Calculated properties

* L12 PdCu3, +1.6% (001) biaxial strain: CHGNet 0.3.0 (machine-learned potential) mean atomic volume 12.9 Å³/atom; vs observed: unstrained PdCu3 (Pm-3m): volume 12.56 Å³/atom (diffraction)
* Ti2GaN [P63/mmc]: PBE mean atomic volume 13.1 Å³/atom